epsilon-InSe was studied in vdW-DF3-opt2, where its volume equals 29.6 Å³/atom.
Experiment gives K2MnSe2 (Ibam) a volume of 30.44 Å³/atom (diffraction). Within r²SCAN+rVV10, K2MnSe2 (Ibam) is found to have a volume of 29.3 Å³/atom.
Within optPBE-vdW, SiTe (No. 36) is found to have a volume of 30.0 Å³/atom.
Within vdW-DF, C2H4S2 (No. 33) (external pressure of 1.5 GPa) is found to have a volume of 13.4 Å³/atom.
Ca2SrO3 (No. 164) was studied in r²SCAN+rVV10, where its volume equals 14.7 Å³/atom.
Hf3ZrC2 (C2/m) was studied in GGA-PBEsol, where its volume equals 16.2 Å³/atom.
Within r²SCAN+rVV10, Ce2La2C2Br5 (No. 12) is found to have a volume of 26.6 Å³/atom.
Within r²SCAN, Nb2HfC3 (No. 129) is found to have a volume of 11.6 Å³/atom.